We ran r²SCAN-L on B2 RhGa [Pm-3m, #221] and found that its ΔEf is -0.65 eV per atom. Experiment gives RhGa (Pm-3m) a formation enthalpy of -146.4 kJ/mol (powder, high-temperature direct synthesis calorimetry).
When a tellurium substitutional on iodine in Ba3 I2 S4 [C2/c, #15] is calculated with r²SCAN+rVV10 with HSE06 band edges, the emission FWHM at 300 K for electron capture in charge state 0 is 0.49 eV.
When P1 Ru1 Se1 [P2₁/c, #14] is calculated with DFT (r2SCAN), the conduction-band Fröhlich electron–phonon coupling constant is 0.339, the Eb (electron polaron) is 15 meV, the effective mass of the electron polaron is 1.3 m₀, the Fröhlich electron-phonon coupling parameter for holes is 0.237, the hole polaron binding energy is 10 meV and the hole effective mass including the polaron correction is 0.63 m₀.
We ran DFT (r2SCAN) on Zr₂PbC MAX phase and found that its calculated band gap Eg is 0.00 eV.
We ran DFT (r2SCAN) on Al5 Ta3 [Cmmm, #65] and found that its Re(ε) at 633 nm is -1.9 and its imaginary permittivity ε″ at 633 nm is 20.
When Y5Ni3 [P63/mcm] is calculated with DFT (r2SCAN), the mean Bader effective charge QB of Y is 1.25 e and the mean Bader effective charge QB of Ni is -2.01 e.
When Cr1 O6 Ta1 Zr1 [P4₂nm, #102] is calculated with r²SCAN+U and HSE06 (remark: signs depend on the cell's orientation), the piezoelectric strain tensor component d15 is -3.1 pC/N, the piezoelectric strain tensor component d31 is -0.9 pC/N and the piezoelectric strain tensor component d33 is 0.1 pC/N.
When Mo4Mn5CrFe2 [C2/m] is calculated with DFT (r2SCAN), the θD^el is 538.1 K.
We ran r²SCAN+rVV10 on Ni1 Rb2 S4 V1 [Fddd, #70] and found that its me* is 8.60 m₀.
When C1 Ga2 V6 [I4/mmm, #139] is calculated with optPBE-vdW, the cell volume per atom is 13.0 A^3/atom.
We ran DFT (r2SCAN) on Ba5 Ga5 Sn1 [P-6m2, #187] and found that its shear modulus G is 19.5 GPa, its Young's modulus of elasticity is 48.3 GPa, its lateral contraction ratio ν is 0.24, its ρ_calc is 5.55 g/cm3, its bulk modulus is 30.1 GPa and its AU is 0.21.
We ran PET-OMAD-S (machine-learned potential) on Nb6AlAu [Pm-3] (remark: without LO-TO splitting) and found that its highest phonon wavenumber at q = 0 (without LO–TO splitting) is 275 cm^-1.